Calculated properties

formula & space group & case & functional & average volume per atom [A^3/atom] & expt. \\
\hline
T2-MgAl2C2 & P-3m1 & +0.8% biaxial strain in the (11-20) plane & PET-OMat-S (machine-learned potential) & 12 & unstrained MgAl2C2 (P-3m1): volume = 11.49 Å³/atom (298 K, diffraction) \\
cubic lead hafnate & Pm-3m, cubic & - & DFT-PBEsol & 14 & PbHfO3 (Pbam): volume = 14.12 Å³/atom (diffraction) \\
AlGaN2 & P3m1 & - & PET-OMat-S (machine-learned potential) & 11 & - \\
Na2BaGeO4 & I-42m, tetragonal & - & DFT-r2SCAN & 15 & - \\
CrVO4-type TiPO4 & Cmcm & - & DFT-r2SCAN & 11 & volume = 11.09 Å³/atom (diffraction) \\
SrPtBr6 & R-3m, rhombohedral & - & r²SCAN+rVV10 & 32 & - \\
magnesium aluminate (MgAl2O4) & R32, rhombohedral & - & DFT-r2SCAN & 16 & MgAl2O4 (Fd-3m): volume = 9.42 Å³/atom (diffraction) \\
rhombohedral chromium(III) chloride & R-3, rhombohedral & - & r²SCAN+rVV10 & 22 & CrCl3 (P3212): volume = 22.60 Å³/atom (diffraction) \\
cubic lanthanum dihydride & - & +0.5% biaxial strain in the (001) plane & DFT-r2SCAN & 15 & unstrained LaH2 (Fm-3m): volume = 15.09 Å³/atom (diffraction) \\
BiAl4Se5 & Amm2 & - & r²SCAN+rVV10 & 26 & - \\